| Crystal | Space group | Case | experiment | Theory | Remark | Result |
|---|---|---|---|---|---|---|
| Cr1 F5 Mn1 | C2/c, No. 15 | - | - | DFT-PBEsol | - | maximum atom-resolved spin moment 4.199 μ_B |
| Ag1 Mn1 O2 | C2/m, No. 12 | +2% biaxial strain in the (100) plane, other dimensions held | - | mBEEF | not the ground state | maximum atom-resolved spin moment 3.772 μ_B |
| layered LiCrO2 | R-3m | spins alternating (0001) planes | LiCrO2 (R-3m): ordered moment = 2.68 μB (for Cr, neutron diffraction) | DFT-r2SCAN | - | maximum atom-resolved spin moment 2.864 μ_B |
| Ca3 Mn1 Ni1 O6 | R-3c, No. 167 | -3.6% biaxial strain in the (11-20) plane | unstrained Ca3 Mn1 Ni1 O6 (R-3c): ordered moment = 2.2 μB (for Mn, neutron powder diffraction) | PBEsol+U | not the ground state | maximum atom-resolved spin moment 2.991 μ_B |
| Cs2 F6 Ru1 | P-3m1, No. 164 | - | - | mBEEF | - | maximum atom-resolved spin moment 1.584 μ_B |
| iron metagermanate clinopyroxene (001) surface | - | 7.5 Å film | - | DFT-HSE06 | - | maximum atom-resolved spin moment 3.597 μ_B |
| Cd2Mn2SSe3 | P1 | +2.4% uniaxial strain along [001] | - | PBEsol+SOC | - | maximum atom-resolved spin moment 4.223 μ_B; magnitude of the largest atomic orbital magnetic moment 0.011 μ_B |
| Pd2 Se3 | - | neutral Pd monovacancy in a sheet, 20-atom cell | - | HLE16 | - | maximum atom-resolved spin moment 0.323 μ_B |
| RbCo3O6 | C2/m | -1% biaxial strain in the (010) plane | - | DFT-HSE06 | doubtful: the run may have ended in a false, metastable or unconverged electronic or spin state | maximum atom-resolved spin moment 1.025 μ_B |
| LiLu2RuO6 | P21/c | -1.6% uniaxial strain along [010] | - | HISS | - | maximum atom-resolved spin moment 1.927 μ_B; strain energy 1.573 meV atom⁻¹; σ (uniaxial, tension positive) -2.896 GPa |
| Ba1 Cr2 O5 | Pmmn, No. 59 | +4.5% uniaxial strain along [001], other dimensions held | - | DFT-r2SCAN | doubtful: the result may have an error that comes from the set-up or the analysis | maximum atom-resolved spin moment 1.607 μ_B |
| Mn6S4SeTe | Cm | +1.5% uniaxial strain along [001], other dimensions held | - | DFT-HSE06 | not the ground state | maximum atom-resolved spin moment 4.612 μ_B; strain energy 1.426 meV atom⁻¹; σ (uniaxial, tension positive) 1.218 GPa |
| Fe1 H2 O5 P1 | C2/c, No. 15 | - | - | PBEsol+SOC | not the ground state | maximum atom-resolved spin moment 4.038 μ_B; magnitude of the largest atomic orbital magnetic moment 0.020 μ_B |
| 1:2 ordered perovskite barium cobalt niobate | - | - | ordered moment = 1.02 μB (for Co, 0.244 K, neutron powder diffraction) | DFT-HSE06 | - | maximum atom-resolved spin moment 2.719 μ_B |
| Cr1 F7 Na2 Pd1 | Imma, No. 74 | - | - | DFT-PBEsol | - | maximum atom-resolved spin moment 2.665 μ_B |
| F2 Mn1 S6 | C2/m, No. 12 | - | - | MS2 | - | maximum atom-resolved spin moment 4.432 μ_B |
| Hf2FePtSb2 | I-42d | (110) surface, 6.6 Å film | - | DFT-PBEsol | - | maximum atom-resolved spin moment 1.140 μ_B |
| Ga1 O8 P1 V2 | C2/m, No. 12 | on the lattice of AlGaV2O8 | - | DFT-HSE06 | - | maximum atom-resolved spin moment 0.754 μ_B |